- FeS (#131): DFT-r2SCAN volume 18 Å^3/atom [lab value: FeS (P-62c): volume = 15.10 Å³/atom (diffraction)]
- Mg$_2$O$_3$Zn (#139), +2.25% (001) biaxial strain: PBE+D3(BJ) volume 10 Å^3/atom
- Ge$_2$LuPd$_2$ (#139): DFT-PBEsol volume 17 Å^3/atom